Calculated properties

Crystal, Symmetry, Case, Functional, Volume [Å³/atom], measured
K₇NaS₄, P4̄3m, -, PBEsol, 31.8, -
Ni2GeSi, Pmm2, -, PBEsol, 12.0, -
boron nitride, P6̄m2, at 1.5 GPa, LDA, 8.2, BN (F-43m) at ambient pressure: volume = 5.91 Å³/atom (diffraction)
Al₄As₃Sb, P3m1, -, PET-OMAD-S (machine-learned potential), 24.3, -
YNiPtSnSi, P4/nmm, -, r2SCAN, 18.1, -
Nb₃Mn₆Fe₂B₄, Immm, -, r2SCAN, 12.2, -
wurtzite aluminum antimonide, -, -, PBEsol, 29.1, AlSb (F-43m): volume = 28.86 Å³/atom (diffraction)
NiSi₃P₄, I4̄2m, under biaxial strain of +2% in the (001) plane, PBEsol, 17.7, unstrained NiSi3P4 (I-42m): volume = 17.22 Å³/atom (diffraction)